Simulation summary

Task: estimate the PET-OMAD-S (machine-learned potential) result for cubic LuTi3N4 (Pm-3m).
Answer: orientation-averaged linear thermal expansion coefficient αL(300 K) 5.639 ×10⁻⁶ K⁻¹, Grüneisen γ(300 K) 1.288, Cp at 300 K 154.72 J/(mol K) and absolute entropy at 298.15 K 140.88 J/(mol K)

Q: What does PBEsol give for CsCl-type cobalt aluminide (CoAl)?
A: The orientation-averaged linear thermal expansion coefficient αL(300 K) is 9.192 ×10⁻⁶ K⁻¹, the Grüneisen γ(300 K) is 1.673, the Cp at 300 K is 43.92 J/(mol K) and the absolute entropy at 298.15 K is 41.94 J/(mol K).
Experimentally, it has a standard entropy of 54.4 J/(mol K) (cubic, 298 K).

Q: What does PBEsol give for Sm-type metallic lithium (Li)?
A: The orientation-averaged linear thermal expansion coefficient αL(300 K) is 35.39 ×10⁻⁶ K⁻¹, the basal-plane linear expansion coefficient α⊥ at 300 K is 32.43 ×10⁻⁶ K⁻¹, the c-axis coefficient of thermal expansion (CTE) at 300 K is 41.30 ×10⁻⁶ K⁻¹, the Grüneisen γ(300 K) is 0.767, the Cp at 300 K is 23.45 J/(mol K) and the absolute entropy at 298.15 K is 26.67 J/(mol K).
Experiment gives Li (Im-3m) a linear thermal expansion coefficient of 46 10⁻⁶/K (298 K, CRC Handbook value) and a Grüneisen parameter of 0.95 (295 K, from measured thermal expansion and compressibility). Experiment gives Li (bcc, Im-3m) a linear thermal expansion coefficient of 46 10⁻⁶/K (300 K), a linear thermal expansion coefficient of 45 10⁻⁶/K (295 K), a heat capacity of 24.8 J/(mol K) (298 K) and a standard entropy of 29.12 J/(mol K) (298 K).

Q: What does PBEsol give for cubic gold (Au) (Im-3m)?
A: The orientation-averaged linear thermal expansion coefficient αL(300 K) is 14.39 ×10⁻⁶ K⁻¹, the Grüneisen γ(300 K) is 3.142, the Cp at 300 K is 25.65 J/(mol K) and the absolute entropy at 298.15 K is 47.71 J/(mol K).
Measurements on Au (Fm-3m) find a Grüneisen parameter of 2.91 (high-temperature harmonic limit, corrected to fixed volume, thermal expansion and bulk modulus) and a heat capacity of 25.4 J/(mol K) (293 K). Measurements on Au (fcc, Fm-3m) find a linear thermal expansion coefficient of 14 10⁻⁶/K (273 to 373 K) and a standard entropy of 47.4 J/(mol K) (298.15 K).